We ran r2SCAN+rVV10 on La2PCl (R-3m) and found that its volume is 26.6 Å³ per atom.
We ran r2SCAN on NbPSe3 (R-3) and found that its net magnetic moment is 0.00 μB per atom.
When LiIrS2 (P-3m1) is calculated with r2SCAN+rVV10, the net magnetic moment is 0.00 μB per atom.
We ran PBEsol with the coupling to phonons on D019 MoRh3 (P63/mmc) and found that its Sommerfeld coefficient γ is 11.32 mJ/(mol K²).
We ran Stillinger-Weber (force field) on ZnSe (-1% [111] uniaxial strain) and found that its volume is 22.7 Å³ per atom. Experiment gives unstrained ZnSe (F-43m) a volume of 22.55 Å³/atom (diffraction).
We ran PBEsol on MnHPO4·H2O (Ama2) and found that its volume is 9.7 Å³ per atom.
When Al(OH)F2 (Cc) is calculated with HSE06, the calculated least direct gap is 8.00 eV.
We ran r2SCAN on CaCd2 (Fd-3m) and found that its density is 5.85 g/cm³, its energy above competing phases is 21 meV/atom, its cohesive energy is 1.76 eV/atom and its states at Fermi level is 0.48 per eV per atom.